First-principles data

zinc-blende ZnS, +2% biaxial strain in (001), no Poisson relaxation; MACE-MPA-0 (machine-learned potential); total energy per atom referenced to zero strain: 7.339 meV/atom; average of the two in-plane principal stresses (tension taken as positive): 2.783 GPa
ThI2Cl2 (space group I4_1md); DFT-HSE06; calculated direct band gap: 3.59 eV
ZnV2TeO8 (space group P-4); DFT-r2SCAN; D_calc: 3.48 g/cm³; formation energy with respect to competing phases: 36 meV/atom; crystal binding energy relative to isolated atoms: 4.96 eV atom⁻¹
MoTa2N3 (space group P-6m2); PET-MAD-S 1.6 (machine-learned potential); G_VRH: 166.8 GPa; isotropic Young's modulus in the Voigt–Reuss–Hill (VRH) scheme: 414.7 GPa; elastic constant C11: 518.4 GPa; elastic constant C12: 166.7 GPa; elastic constant C13: 110.9 GPa; elastic constant C33: 610.7 GPa
Ni3Si (space group Pm-3m), uniaxially strained by -2.4% along [110], zero transverse strain; DFT-PBEsol (remark: doubtful); D(E) averaged from about 0.2 eV below to about 0.2 eV above EF: 0.440 states/eV per atom
Mg2CuO3 (space group C2/m); DFT-r2SCAN; net spin moment: 0.00 Bohr magnetons per atom
MoO3·H2O (space group Cmc2_1); r2SCAN+D4; atomic volume: 10.5 A^3/atom
YP (space group Fm-3m); SCAN; atomic volume: 22.8 A^3/atom [experimental value: volume 22.69 Å³/atom (diffraction)]
Al3Ni4Mg (space group R-3m); DFT-r2SCAN; net spin moment: 0.00 Bohr magnetons per atom
C15 Al2Ca (space group Fd-3m); DFT-r2SCAN; elastic shear modulus: 45.4 GPa; E: 109 GPa [experimental value: Young's modulus 85.5 GPa (nanoindentation)]
Rh (space group Fm-3m); DFT-PBEsol; lattice parameter along the a axis: 3.783 Å; D_calc: 12.62 g/cm³; average nearest-neighbor distance ⟨dNN⟩: 2.675 Å [experimental value: a = 3.804 Å (fcc), density 12.41 g/cm³ (ccp, 293 K)]
YScGaN3 (space group P3m1), on the lattice of YScInN3; LAK; hole effective mass (harmonic mean over directions): 0.657 m₀
MgGeN2 (space group I-42d); DFT-r2SCAN; net spin moment: 0.00 Bohr magnetons per atom
SbBr3 (space group R-3), sheet, 4 layers thick; PBE+D3(BJ); cleavage energy: 0.19 J/m²
SrK4Si3O9 (space group Ama2); DFT-r2SCAN; atomic volume: 15.3 A^3/atom
LiZn2InSe4 (space group I-42m), at 0.5 GPa; DFT-PBE; hole effective mass (harmonic mean over directions): 0.330 m₀
As (space group Cmce), sheet, 3 layers thick; PBE+D3; cleavage energy: 0.47 J/m²
half-Heusler ZnLiP; HSEsol; atomic volume: 15.3 A^3/atom [experimental value: volume 16.08 Å³/atom (diffraction)]
RuIr (space group P4/mmm), on the lattice of NbIr; DFT-PBE; lowest ω_opt(Γ) (< 0 if imaginary): 78.80 cm^-1
GaBP2 (space group P3m1); PET-OMat-S (machine-learned potential); lowest ω_opt(Γ) (< 0 if imaginary): 123.3 cm^-1
CoNiSi2 (space group Pmc21), neutral Si vacancy (next to 4 Co, 2 Ni and 2 Si), 32-atom cell, from the pure elements; DFT-PBE (remark: doubtful: it includes the strain energy of another functional's geometry); E_f: 2.85 eV
Zr2HfN3 (space group P-3m1); DFT-PBEsol; elastic constant C33: 442.3 GPa; elastic constant C44: 205.0 GPa; ν (Hill average): 0.250; longitudinal wave velocity of the polycrystalline aggregate: 7.194 km/s; speed of sound (shear waves, polycrystal): 4.154 km/s; θD from elastic constants: 605.7 K
dolomite CaMgC2O6 (space group R-3), at 6 GPa; DFT-PBEsol; lowest ω_opt(Γ) (< 0 if imaginary): 134.9 cm^-1; average lattice thermal conductivity at room temperature: 7.449 W/m-K; κ_lat ⊥ c at room temperature: 7.884 W/m-K; c-axis lattice thermal conductivity at room temperature: 6.578 W/m-K; lattice thermal conductivity (κxx + κyy + κzz)/3 at room temperature with one isotope per element: 7.488 W/m-K [experimental value: CaMgC2O6 (dolomite, R-3) at ambient pressure: thermal conductivity 5.3 W/(m K) (293 K, mineral cement in sandstone), thermal conductivity 4.7 W/(m K) (single crystal, in the basal plane, 298 K), thermal conductivity 4.3 W/(m K) (single crystal, along c, 298 K)]
CaNi4Ge2 (space group I4/mcm); DFT-r2SCAN; net spin moment: 0.00 Bohr magnetons per atom